Calculated properties

Zn2NF (Pmc21, orthorhombic) was studied in the Wannier-Mott model (on r2SCAN's masses and permittivity), where its Wannier–Mott exciton Rydberg energy Ry* equals 0.180 eV and its exciton radius in the hydrogenic Wannier-Mott model equals 9.9 Å.
Within r²SCAN, NiBe8 (I4/mmm, tetragonal) is found to have a mean atomic volume of 8.1 Å3/atom.
Within VASP (PBEsol), AlSb containing 10^20.1 Hg atoms/cm³, grown at 900 °C and anion richness 0.95 (0 = anion-poor, 1 = anion-rich) (remark: in holes, at the solubility limit) is found to have a log10 of the doping limit in cm⁻³ of 20.03.
Within PBEsol, Ir3Si (Pm-3m) is found to have a bulk modulus B of 330 GPa.
Within r2SCAN+U, AgMoO2F4 (P-1, triclinic) is found to have a mean atomic volume of 14.6 Å3/atom.
rocksalt SrTe (Fm-3m, cubic) was studied in PBE0, where its theoretical bandgap energy equals 3.05 eV. Experiment gives it a smallest direct gap of 3.6 eV (optical spectroscopy).
CrB-type NiB (biaxial ε∥ = +1%, (001) plane) was studied in PBEsol, where its d_max from Ni to its first coordination shell equals 2.157 Å and its strain component in the direction normal to (001) equals -0.944 %.
Within r2SCAN+rVV10, Cs2In2Sb2O7 (P-3m1, trigonal) is found to have a mean atomic volume of 23.1 Å3/atom.
Sn2ClF3 (P213, cubic) was studied in HSE06, where its theoretical direct band gap equals 4.52 eV and its theoretical electronic band gap Eg with SOC included equals 4.46 eV.
Within LDA, KBiF6 (P-31c, trigonal) is found to have a ρ_calc of 4.45 g cm⁻³.
Within PET-OMat-S (machine-learned potential), LiAu5 (F-43m) is found to have a lowest Γ-point phonon frequency excluding acoustic modes (imaginary reported as negative) of -25.84 cm⁻¹.
Within r²SCAN, Mg3InSb3 (C2221) is found to have an E_f of -0.38 eV per atom.